## tetragonal AlCoPtTi in P4mm, no. 99
DFT (PBE) results
ΔHf: -0.70 eV per atom

## rhombohedral MgNiO6Tc2 in R3, no. 146
r2SCAN+U results
ΔHf: -1.90 eV per atom

## RaBiCuS3 in Cmcm
DFT (r2SCAN) results
ΔHf: -1.05 eV per atom

## hexagonal O11Sr2Ta3Tl in P63/m, no. 176
hybrid DFT (HSE06) results
ΔHf: -2.72 eV per atom

## tetragonal F2Hf in I4/mmm, no. 139
DFT (LDA) results
ΔHf: -2.55 eV per atom

## rhombohedral bismuth scandate in R3c, no. 161
DFT (PBE) results
ΔHf: -2.35 eV per atom

## rock-salt SnSe in Fm-3m
r2SCAN+rVV10 results
ΔHf: -0.44 eV per atom
experiment: SnSe (Pnma): formation enthalpy -88.6 kJ/mol

## tetragonal potassium difluorophosphate in I41, no. 80
r2SCAN+rVV10 results
ΔHf: -2.71 eV per atom

## cubic Al2LiSc in F-43m, no. 216
DFT (r2SCAN) results
ΔHf: -0.20 eV per atom

## orthorhombic InSrTe3Tl3 in Fmm2, no. 42
r2SCAN+rVV10 results
ΔHf: -0.73 eV per atom

## tetragonal BaP2Ru2 in I4/mmm, no. 139
DFT (r2SCAN) results
ΔHf: -1.08 eV per atom

## cubic Eu2F3H in Pn-3m, no. 224
DFT (r2SCAN) results
ΔHf: -3.23 eV per atom

## monoclinic Br3RbSe in P21/m, no. 11
r2SCAN+rVV10 results
ΔHf: -0.86 eV per atom

## hexagonal F6InPa in P-6, no. 174
DFT (r2SCAN) results
ΔHf: -3.45 eV per atom

## tetragonal AsRbTeZn2 in P4/mmm, no. 123
hybrid DFT (HSE06) results
ΔHf: -0.62 eV per atom

## trigonal CNbTi in P3m1, no. 156
PET-OMAD-S (machine-learned potential) results
ΔHf: -0.64 eV per atom

## rhombohedral AsSe2Tl in R-3m, no. 166
r2SCAN+rVV10 results
ΔHf: -0.24 eV per atom

## cubic CmB3C3 in Pm-3n, no. 223
DFT (r2SCAN) results
ΔHf: -0.05 eV per atom

## K2Ag2SeTe in P4mm
DFT (PBE) results
remark: doubtful: it includes the strain energy of another functional's geometry
ΔHf: -0.62 eV per atom

## sodalite-type tetracalcium trialuminate
DFT (r2SCAN) results
ΔHf: -3.28 eV per atom

## tetragonal AcRuSi in P4/nmm, no. 129
DFT (r2SCAN) results
ΔHf: -0.77 eV per atom

## cubic F4Li2Mn in Fd-3m, no. 227
r2SCAN+U results
ΔHf: -3.02 eV per atom

## half-Heusler HfNiSn in F-43m
r2SCAN+rVV10 results
ΔHf: -0.70 eV per atom

## trigonal As7K4Li3O42Te7 in P3, no. 143
r2SCAN+rVV10 results
ΔHf: -1.42 eV per atom

## Li2PdCl6 in C2/m
r2SCAN+rVV10 results
ΔHf: -1.31 eV per atom

## TiAl in Pnma
DFT (PBE) results
remark: doubtful: it includes the strain energy of another functional's geometry
ΔHf: -0.38 eV per atom
experiment: TiAl (P4/mmm): formation enthalpy -73 kJ/mol (from fcc Al and alpha-Ti)

## tetragonal As2B3Sb in I-4m2, no. 119
DFT (LDA) results
ΔHf: 0.15 eV per atom

## BaTeO3 in Pna21
DFT (r2SCAN) results
ΔHf: -2.06 eV per atom

## α-quartz beryllium fluoride
DFT (r2SCAN) results
ΔHf: -3.50 eV per atom
experiment: formation enthalpy -1026.8 kJ/mol, or -3.5474 eV/atom (quartz type, 298 K)

## monoclinic Cu2NaO10S2 in C2/m, no. 12
DFT (r2SCAN) results
ΔHf: -1.10 eV per atom

## orthorhombic Na6O4 in Immm, no. 71
r2SCAN+rVV10 results
ΔHf: -1.26 eV per atom

## L12 Pd3Ti
DFT (r2SCAN) results
ΔHf: -0.65 eV per atom
experiment: Pd3Ti (P63/mmc): formation enthalpy -260 kJ/mol